DFT results

Within r2SCAN+rVV10, SrCuScTeSe₂ in No. 63 is found to have a shortest Cu–Se bond length of 2.42 angstrom, a shortest Cu–Te bond length of 2.58 angstrom, a shortest Sc–Se bond length of 2.76 angstrom and a shortest Sr–Se bond length of 3.14 angstrom.
An Al-on-Ti substitution (Al_Ti) in CaTiTeO₆ in No. 149 was studied in r2SCAN with HSE06 band edges, where its ZPL position for electron capture by a center of charge 0 equals 2.75 eV, its Franck–Condon shift for electron capture at charge 0 equals 1.24 eV, its mean phonon energy ħω for electron capture at q = 0 equals 62 meV, its lower-bound Huang-Rhys factor for capture of an electron by the defect with charge 0 equals 20.2, its classical nonradiative multiphonon (NMP) barrier for electron capture in charge state 0 equals 0.46 eV and its emission maximum assuming radiative electron capture by a center of charge 0 equals 1.51 eV.
Within DFT-r2SCAN, CrGeSe₃ in No. 11 is found to have a Néel temperature of 376 K, a mean-field transition temperature TMF of 572 K, a Curie–Weiss θ of 106 K, a width of the magnon spectrum of 146 meV, a highest magnon speed of 45 km/s and a magnon velocity (minimum) of 6.4 km/s.
Within DFT-r2SCAN, CaIrIn2 in Pnma is found to have an elastic stiffness C44 of 43.7 GPa, an elastic stiffness C55 of 34.1 GPa and an elastic stiffness C66 of 55.5 GPa.
Within r2SCAN+rVV10, indium(III) chloride in No. 148 is found to have an exfoliation energy of 10.9 meV/Å^2, an E_exfol/atom of 48 meV/atom, a single-layer ionisation potential of 8.54 eV and an electron affinity (EA) of a single layer of 3.91 eV.
Within DFT-r2SCAN, Y₃AgIn₂ in No. 123 is found to have a bare plasma frequency ωpl of 3.31 eV, a √⟨v_F²⟩ of 4.37 ×10⁵ m/s, a ρ0λ product of 21.0 ×10⁻¹⁶ Ω m², a smallest principal plasma frequency of 3.15 eV, a maximum plasma energy ħω_p of 3.39 eV and a resistivity scaling figure of merit ρλ for the best axis of 20.7 ×10⁻¹⁶ Ω m².
CGa4Cl6O in R3m (at 1 GPa) was studied in r2SCAN+D3(BJ), where its mean atomic volume equals 24 Å³ per atom.
Ti₆C₃O₂ in No. 12 was studied in DFT-r2SCAN, where its EFG tensor eigenvalue Vzz for O equals -0.61 ×10²¹ V/m², its ηQ(O) equals 0.01, its unsigned quadrupole coupling constant (QCC) of O equals 0.375 MHz and its highest O NQR frequency equals 0.113 MHz.
NbO(AsO₄) in No. 62 was studied in DFT-r2SCAN, where its r2SCAN band gap without spin-orbit coupling equals 2.96 eV.
CuNpO2(TeO3)2 in P-1 was studied in r2SCAN+rVV10, where its net spin moment equals 0.0 Bohr magnetons per atom.
Within DFT-r2SCAN, scheelite strontium tungstate in No. 88 is found to have a shear modulus of 35.5 GPa, a tensile modulus of 91.8 GPa, a ν of 0.29, a theoretical density of 6.33 g/cm³, a bulk modulus of elasticity of 72.9 GPa and an elastic anisotropy (universal index) of 0.45. Experimentally, SrWO4 (I41/a) has a density of 6.372 g/cm³ (tetragonal, X-ray) and a bulk modulus of 63 GPa (scheelite, powder, ADXRD in diamond-anvil cell).
Within PBEsol+DMFT, a Co-on-Ni substitution (Co_Ni) (next to 3 Cu and 9 Ni) in NiCu in No. 166 (25% Co doping) is found to have a long-time d-shell moment in the paramagnet (maximum over sites) of 1.047 Bohr magnetons and a largest equal-time local magnetic moment of any d shell of 1.686 Bohr magnetons.
Within PBE0, Ca on Zr's site next to interstitial H in monoclinic ZrO2 in P21/c is found to have a binding energy for Ca_Zr′′ + Hᵢ• → (Ca_Zr–Hᵢ)′ (positive = bound) of 0.74 eV and a binding energy for Ca_Zr′′ + Hᵢ′ → (Ca_Zr–Hᵢ)′′′ (positive = bound) of -0.18 eV.
Positive charge carriers (holes) in CuInHfS₄ in No. 74 was studied in r2SCAN+SOC (remark: The undoped crystal's own electrons and holes change the coefficient by 10 μV/K or more up to 10¹⁸ per cm³ at 600 K and up to 10¹⁹ at 900 K, and the second set's often at heavier doping and lower temperature too. Those values, of which some even have their sign reversed, hang on the gap, and on giving electrons and holes the same relaxation time. r2SCAN usually makes a gap too narrow. HSE06 gives these bands a gap of 1.29 eV), where its S (900 K, doping 1e+18 cm⁻³) equals -123 μV/K, its S (900 K, doping 1e+19 cm⁻³) equals 226 μV/K, its S (900 K, doping 1e+20 cm⁻³) equals 366 μV/K and its S (900 K, doping 1e+21 cm⁻³) equals 184 μV/K.
A (110)-oriented surface of Ni₂AgCuIn₈ in No. 89 (9.3 Å thick layer) was studied in DFT-HSE06 (remark: doubtful), where its density of states N(E) averaged over approximately EF ± 0.2 eV equals 0.457 states/eV per atom.
Within DFT-r2SCAN, Sc6Si2PSe3 in C2/m is found to have a shear modulus of 56.8 GPa, a tensile modulus of 139 GPa, a ν of 0.23, a theoretical density of 4.05 g/cm³, a bulk modulus of elasticity of 85.0 GPa and an elastic anisotropy (universal index) of 0.36.
chalcopyrite ZnGeSb₂ was studied in r2SCAN+SOC (remark: The undoped crystal's own electrons and holes change the coefficient by 10 μV/K or more up to 10¹⁸ per cm³ at 300 K, up to 10¹⁹ at 600 K and up to 10²⁰ at 900 K, and the second set's often at heavier doping and lower temperature too. Those values, of which some even have their sign reversed, hang on the gap, and on giving electrons and holes the same relaxation time. r2SCAN usually makes a gap too narrow. HSE06 gives these bands a gap of 0.47 eV), where its Seebeck coefficient at zero doping and T = 300 K equals -127 μV/K, its Seebeck coefficient at zero doping and T = 600 K equals -108 μV/K and its Seebeck coefficient at zero doping and T = 900 K equals -99 μV/K.
BaIrN in No. 131 was studied in DFT-r2SCAN, where its lightness in the CIE L*a*b* color space equals 71, its redness (a*) equals 4, its b* equals 7 and its metric chroma C*ab equals 8.
Within DFT-r2SCAN, Ca₂Pd₂O₅ in No. 55 is found to have a net spin moment of 0.0 Bohr magnetons per atom.
Within DFT-r2SCAN, Y₆P₅ in No. 12 is found to have an elastic stiffness C11 of 148 GPa, an elastic stiffness C12 of 37.3 GPa, an elastic stiffness C13 of 48.5 GPa, an elastic stiffness C22 of 148 GPa, an elastic stiffness C23 of 48.2 GPa and an elastic stiffness C33 of 140 GPa.
Within PET-OMAD-S (machine-learned potential), Al₃N₂As in No. 36 (biaxial ε∥ = +1.5%, (001) plane) is found to have a mean atomic volume of 14 Å³ per atom.
Within HSE06+SOC, Sr3Al2As4 in C2/c is found to have an intrinsic Seebeck coefficient along the direction of highest electrical conductivity at 900 K of 590 μV/K, a Seebeck coefficient S of the undoped material at 900 K along the axis of second-highest conductivity of -169 μV/K and a Seebeck coeff. (intrinsic, 3rd most conductive direction, 900 K) of -68 μV/K.
C26H42Cl4N4O in P1 was studied in r2SCAN+rVV10, where its density of states effective mass for electrons equals 14 m₀, its effective density of states at the conduction band edge at 300 K equals 1.2e+21 per cm³, its energy offset of the second conduction band from the first equals 0.15 eV, its density-of-states mass md* for holes equals 17 m₀, its 300 K effective density of valence-band states NV equals 1.8e+21 per cm³ and its ΔE(VB1–VB2) equals 0.05 eV.
ErBiW₂O₉ in No. 62 was studied in DFT-r2SCAN, where its mean atomic volume equals 14 Å³ per atom. When ErBiW2O9 (Pnma) is measured, the volume is 13.79 Å³/atom (293 K, diffraction).